Computed values

compound & space group & functional & result & experimental value \\
\hline
RbAgHfTe3 & P21/m & Boltzmann equation in r²SCAN+rVV10 & relative coherence contribution to the lattice thermal conductivity at room temperature (BTE, r2SCAN) 10.10 %; max/min LTC anisotropy at room temperature (DFT-r2SCAN + BTE) 3.44; minimum principal component of κ$_{ph}$(300 K) from the BTE at the r²SCAN level 0.48 W/m·K; average phonon linewidth-to-frequency ratio at room temperature from the Boltzmann transport equation with r2SCAN 3.78 %; κ$_{l}$,avg (300 K, phonon BTE, r2SCAN) 1.07 W/m·K; average κ$_{lat}$ (r2SCAN+vdW, 300 K, grain size 20 nm) 0.549 W/m·K & - \\
B$_{2}$O$_{6}$ScY & R$\bar{3}$ & Boltzmann equation in r²SCAN & relative coherence contribution to the lattice thermal conductivity at room temperature (BTE, r2SCAN) 4.01 %; max/min LTC anisotropy at room temperature (DFT-r2SCAN + BTE) 1.22; minimum principal component of κ$_{ph}$(300 K) from the BTE at the r²SCAN level 7.65 W/m·K; average phonon linewidth-to-frequency ratio at room temperature from the Boltzmann transport equation with r2SCAN 1.70 %; orientationally averaged κ$_{lat}$ at room temperature from r2SCAN 8.77 W/m·K & - \\
CdSiSb2 & I-42d & Boltzmann equation in r²SCAN+rVV10 & relative coherence contribution to the lattice thermal conductivity at room temperature (BTE, r2SCAN) 2.00 %; max/min LTC anisotropy at room temperature (DFT-r2SCAN + BTE) 1.10; minimum principal component of κ$_{ph}$(300 K) from the BTE at the r²SCAN level 5.54 W/m·K; average phonon linewidth-to-frequency ratio at room temperature from the Boltzmann transport equation with r2SCAN 1.00 %; κ$_{l}$,avg (300 K, phonon BTE, r2SCAN) 5.89 W/m·K & - \\
AlAs$_{2}$BrRb$_{2}$Zn & P3m1 & Boltzmann equation in r²SCAN & relative coherence contribution to the lattice thermal conductivity at room temperature (BTE, r2SCAN) 6.28 %; max/min LTC anisotropy at room temperature (DFT-r2SCAN + BTE) 2.22; minimum principal component of κ$_{ph}$(300 K) from the BTE at the r²SCAN level 0.98 W/m·K; mean relative phonon linewidth at room temperature (r2SCAN) 2.4 %; κ$_{l}$,avg (300 K, phonon BTE, r2SCAN) 1.78 W/m·K & - \\
AgGaTe$_{4}$Zn$_{2}$ & Cm & Boltzmann equation in r²SCAN+rVV10 & relative coherence contribution to the lattice thermal conductivity at room temperature (BTE, r2SCAN) 3.00 %; max/min LTC anisotropy at room temperature (DFT-r2SCAN + BTE) 1.55; minimum principal component of κ$_{ph}$(300 K) from the BTE at the r²SCAN level 1.94 W/m·K; average phonon linewidth-to-frequency ratio at room temperature from the Boltzmann transport equation with r2SCAN 2.40 %; κ$_{l}$,avg (300 K, phonon BTE, r2SCAN) 2.35 W/m·K; average κ$_{lat}$ (r2SCAN+vdW, 300 K, grain size 20 nm) 1.099 W/m·K & - \\
Ca$_{3}$N$_{3}$V & Cmcm & Boltzmann equation in r²SCAN & relative coherence contribution to the lattice thermal conductivity at room temperature (BTE, r2SCAN) 5.10 %; max/min LTC anisotropy at room temperature (DFT-r2SCAN + BTE) 1.48; minimum principal component of κ$_{ph}$(300 K) from the BTE at the r²SCAN level 6.65 W/m·K; average phonon linewidth-to-frequency ratio at room temperature from the Boltzmann transport equation with r2SCAN 1.46 %; orientationally averaged κ$_{lat}$ at room temperature from r2SCAN 8.27 W/m·K & - \\
Cu2InAlSeS3 & P1 & Boltzmann equation in r²SCAN & relative coherence contribution to the lattice thermal conductivity at room temperature (BTE, r2SCAN) 1.83 %; max/min LTC anisotropy at room temperature (DFT-r2SCAN + BTE) 1.12; minimum principal component of κ$_{ph}$(300 K) from the BTE at the r²SCAN level 5.28 W/m·K; average phonon linewidth-to-frequency ratio at room temperature from the Boltzmann transport equation with r2SCAN 3.44 %; κ$_{l}$,avg (300 K, phonon BTE, r2SCAN) 5.58 W/m·K & - \\
Cs$_{4}$Ga$_{12}$HgP$_{4}$Sb$_{6}$ & R$\bar{3}$ & Boltzmann equation in r²SCAN & relative coherence contribution to the lattice thermal conductivity at room temperature (BTE, r2SCAN) 12.24 %; max/min LTC anisotropy at room temperature (DFT-r2SCAN + BTE) 1.05; minimum principal component of κ$_{ph}$(300 K) from the BTE at the r²SCAN level 1.28 W/m·K; average phonon linewidth-to-frequency ratio at room temperature from the Boltzmann transport equation with r2SCAN 1.16 %; κ$_{l}$,avg (300 K, phonon BTE, r2SCAN) 1.30 W/m·K & - \\
GaMn$_{3}$Se$_{8}$V & R3m & Boltzmann equation in r²SCAN & relative coherence contribution to the lattice thermal conductivity at room temperature (BTE, r2SCAN) 9.68 %; average phonon linewidth-to-frequency ratio at room temperature from the Boltzmann transport equation with r2SCAN 3.03 % & - \\
InAlSe2 & I4/mcm & Boltzmann equation in r²SCAN & relative coherence contribution to the lattice thermal conductivity at room temperature (BTE, r2SCAN) 7.98 %; average phonon linewidth-to-frequency ratio at room temperature from the Boltzmann transport equation with r2SCAN 5.58 % & - \\
Bi2AlSe4Br & C2/m & Boltzmann equation in r²SCAN+rVV10 & relative coherence contribution to the lattice thermal conductivity at room temperature (BTE, r2SCAN) 8.00 %; max/min LTC anisotropy at room temperature (DFT-r2SCAN + BTE) 4.82; minimum principal component of κ$_{ph}$(300 K) from the BTE at the r²SCAN level 0.46 W/m·K; average phonon linewidth-to-frequency ratio at room temperature from the Boltzmann transport equation with r2SCAN 3.30 %; κ$_{l}$,avg (300 K, phonon BTE, r2SCAN) 1.35 W/m·K & - \\
F$_{3}$Mg$_{2}$NbO$_{2}$ & Imm2 & Boltzmann equation in r²SCAN & relative coherence contribution to the lattice thermal conductivity at room temperature (BTE, r2SCAN) 3.27 %; ratio of the largest to the smallest principal lattice thermal conductivity at room temperature calculated with r2SCAN 5.6; minimum over directions of the r2SCAN lattice thermal conductivity (LTC) at room temperature 4.17 W/m·K; mean relative phonon linewidth at room temperature (r2SCAN) 1.0 %; κ$_{l}$,avg (300 K, phonon BTE, r2SCAN) 13.81 W/m·K & - \\
Ba3Al3N5 & P-1 & Boltzmann equation in r²SCAN & relative coherence contribution to the lattice thermal conductivity at room temperature (BTE, r2SCAN) 7.80 %; max/min LTC anisotropy at room temperature (DFT-r2SCAN + BTE) 1.28; minimum over directions of the r2SCAN lattice thermal conductivity (LTC) at room temperature 3.81 W/m·K; average phonon linewidth-to-frequency ratio at room temperature from the Boltzmann transport equation with r2SCAN 1.33 %; κ$_{l}$,avg (300 K, phonon BTE, r2SCAN) 4.35 W/m·K & - \\
HfOS (hafnium oxysulfide) & P2$_{1}$3 & Boltzmann equation in r²SCAN & relative coherence contribution to the lattice thermal conductivity at room temperature (BTE, r2SCAN) 1.31 %; max/min LTC anisotropy at room temperature (DFT-r2SCAN + BTE) 1.00; minimum principal component of κ$_{ph}$(300 K) from the BTE at the r²SCAN level 9.01 W/m·K; average phonon linewidth-to-frequency ratio at room temperature from the Boltzmann transport equation with r2SCAN 0.77 %; orientationally averaged κ$_{lat}$ at room temperature from r2SCAN 9.01 W/m·K & - \\
AgTe$_{2}$Y & P$\bar{4}$2$_{1}$m & Boltzmann equation in r²SCAN+rVV10 & relative coherence contribution to the lattice thermal conductivity at room temperature (BTE, r2SCAN) 14.57 %; max/min LTC anisotropy at room temperature (DFT-r2SCAN + BTE) 1.00; minimum principal component of κ$_{ph}$(300 K) from the BTE at the r²SCAN level 1.13 W/m·K; average phonon linewidth-to-frequency ratio at room temperature from the Boltzmann transport equation with r2SCAN 4.61 %; average lattice thermal conductivity at room temperature (r2SCAN+rVV10) 1.13 W/m·K & - \\
chalcopyrite-type zinc tin phosphide & - & Boltzmann equation in r²SCAN & relative coherence contribution to the lattice thermal conductivity at room temperature (BTE, r2SCAN) 0.45 %; max/min LTC anisotropy at room temperature (DFT-r2SCAN + BTE) 1.03; minimum principal component of κ$_{ph}$(300 K) from the BTE at the r²SCAN level 37.87 W/m·K; average phonon linewidth-to-frequency ratio at room temperature from the Boltzmann transport equation with r2SCAN 0.36 %; κ$_{l}$,avg (300 K, phonon BTE, r2SCAN) 38.19 W/m·K; r²SCAN κ$_{l}$,avg at room temperature and grain size d = 20 nm 4.3 W/m·K & thermal conductivity = 4.2 W/(m K) (polycrystal, 300 K, flash thermal diffusivity) \\
AsInTeZn & R3m & Boltzmann equation in r²SCAN & relative coherence contribution to the lattice thermal conductivity at room temperature (BTE, r2SCAN) 0.57 %; max/min LTC anisotropy at room temperature (DFT-r2SCAN + BTE) 1.24; minimum principal component of κ$_{ph}$(300 K) from the BTE at the r²SCAN level 10.14 W/m·K; average phonon linewidth-to-frequency ratio at room temperature from the Boltzmann transport equation with r2SCAN 1.53 %; orientationally averaged κ$_{lat}$ at room temperature from r2SCAN 11.8 W/m·K & - \\
AlBiCdTe & R3m & Boltzmann equation in r²SCAN+rVV10 & relative coherence contribution to the lattice thermal conductivity at room temperature (BTE, r2SCAN) 0.63 %; max/min LTC anisotropy at room temperature (DFT-r2SCAN + BTE) 1.12; minimum principal component of κ$_{ph}$(300 K) from the BTE at the r²SCAN level 5.74 W/m·K; average phonon linewidth-to-frequency ratio at room temperature from the Boltzmann transport equation with r2SCAN 1.13 %; κ$_{l}$,avg (300 K, phonon BTE, r2SCAN) 6.21 W/m·K & - \\
Bi2SbTe3 & P-3m1 & Boltzmann equation in r²SCAN+rVV10 & relative coherence contribution to the lattice thermal conductivity at room temperature (BTE, r2SCAN) 7.02 %; mean fractional phonon linewidth ⟨Γ/ω⟩ at room temperature from vdW-corrected r²SCAN 1.8 % & - \\
Ga$_{2}$Te$_{5}$ (digallium pentatelluride) & I4/m & Boltzmann equation in r²SCAN+rVV10 & relative coherence contribution to the lattice thermal conductivity at room temperature (BTE, r2SCAN) 1.52 %; max/min LTC anisotropy at room temperature (DFT-r2SCAN + BTE) 1.68; minimum principal component of κ$_{ph}$(300 K) from the BTE at the r²SCAN level 2.54 W/m·K; average phonon linewidth-to-frequency ratio at room temperature from the Boltzmann transport equation with r2SCAN 1.16 %; average lattice thermal conductivity at room temperature (r2SCAN+rVV10) 3.1 W/m·K & - \\
Sr2ZnWO6 & P21/c & Boltzmann equation in r²SCAN & relative coherence contribution to the lattice thermal conductivity at room temperature (BTE, r2SCAN) 19.51 %; max/min LTC anisotropy at room temperature (DFT-r2SCAN + BTE) 1.16; minimum over directions of the r2SCAN lattice thermal conductivity (LTC) at room temperature 2.44 W/m·K; average phonon linewidth-to-frequency ratio at room temperature from the Boltzmann transport equation with r2SCAN 3.48 %; κ$_{l}$,avg (300 K, phonon BTE, r2SCAN) 2.63 W/m·K & - \\
CdZn4Te5 & P3m1 & Boltzmann equation in r²SCAN & relative coherence contribution to the lattice thermal conductivity at room temperature (BTE, r2SCAN) 2.22 %; max/min LTC anisotropy at room temperature (DFT-r2SCAN + BTE) 1.64; minimum principal component of κ$_{ph}$(300 K) from the BTE at the r²SCAN level 4.47 W/m·K; average phonon linewidth-to-frequency ratio at room temperature from the Boltzmann transport equation with r2SCAN 1.27 %; orientationally averaged κ$_{lat}$ at room temperature from r2SCAN 6.37 W/m·K & - \\
As$_{2}$Ca$_{2}$OSr$_{2}$ & I4/mmm & Boltzmann equation in r²SCAN+rVV10 & relative coherence contribution to the lattice thermal conductivity at room temperature (BTE, r2SCAN) 3.09 %; max/min LTC anisotropy at room temperature (DFT-r2SCAN + BTE) 1.41; minimum principal component of κ$_{ph}$(300 K) from the BTE at the r²SCAN level 3.34 W/m·K; mean fractional phonon linewidth ⟨Γ/ω⟩ at room temperature from vdW-corrected r²SCAN 1.5 %; average lattice thermal conductivity at room temperature (r2SCAN+rVV10) 4.25 W/m·K & - \\